* Sc8Hf in I4/mmm: r²SCAN ΔHf 0.1 eV atom⁻¹
* Fe3 S1 in I-4: r²SCAN ΔHf -0.1 eV atom⁻¹
* C11H11NO3 in P-1: r2SCAN+rVV10 ΔHf -0.3 eV atom⁻¹
* BaSn0.5Zr0.5(PO4)2 in C2/m, randomly substituted solid solution: r²SCAN ΔHf -2.8 eV atom⁻¹
* ferberite (FeWO4) in P2/c: r2SCAN0 ΔHf -2.2 eV atom⁻¹; vs lab value: formation enthalpy = -274.1 kcal/mol (ferberite)
* In1 Pd5 in P-62m: r²SCAN ΔHf -0.3 eV atom⁻¹
* Ge3 Lu5 in P63/mcm: r²SCAN ΔHf -0.9 eV atom⁻¹; vs lab value: formation enthalpy = -745 kJ/mol (at 298 K)
* ordered Zn0.5Hg0.5GeP1.5As0.5 in P1: HSE06 ΔHf -0.1 eV atom⁻¹
* Ti2ZnN MAX phase: GGA-PBEsol ΔHf -1.1 eV atom⁻¹
* Pd6 Pt7 Y4 in Im-3m: r²SCAN ΔHf -0.9 eV atom⁻¹
* Mn2 Ni5 Sb1 in I4/mmm: SevenNet-0 (machine-learned potential) (remark: doubtful: it relaxed to a cell whose proportions differ from the given one's by over 8%) ΔHf -0.1 eV atom⁻¹
* Ag1 Ga1 S1 Se1 in Pmm2, superlattice, 3/3 stacking: GGA-PBEsol ΔHf -0.4 eV atom⁻¹
* Mo6 Nb1 V3 in P-1: r²SCAN ΔHf -0.1 eV atom⁻¹
* Fe4 Pt1 in R-3m: r²SCAN ΔHf -0.2 eV atom⁻¹
* Cu3 F12 K2 Ru1 in R-3m: r2SCAN+U ΔHf -2.2 eV atom⁻¹
* Be8Se3S5 in P-4: HSE06 ΔHf -1.1 eV atom⁻¹
* La10 Sb3 Te3 in P-62m: r2SCAN+rVV10 ΔHf -1.3 eV atom⁻¹
* C12H12N2O3S in P-1: r2SCAN+rVV10 ΔHf -0.1 eV atom⁻¹
* Mg6 Se1 Te5 in R3: r2SCAN+D3(BJ) (remark: doubtful: it includes the strain energy of another functional's geometry) ΔHf -1.1 eV atom⁻¹
* Ag1 Bi1 Br5 Tl1 in C2/c: r2SCAN+rVV10 ΔHf -0.7 eV atom⁻¹
* Fe1 Ga3 Rh4 in P4/mmm: r²SCAN ΔHf -0.6 eV atom⁻¹
* Li2 Mg1 in Cmcm: r²SCAN ΔHf 0.0 eV atom⁻¹
* Ca3 La3 S8 Y1 in R-3m: r2SCAN+rVV10 ΔHf -2.4 eV atom⁻¹
* hexagonal BaVS3 in P63/mmc: r²SCAN ΔHf -1.6 eV atom⁻¹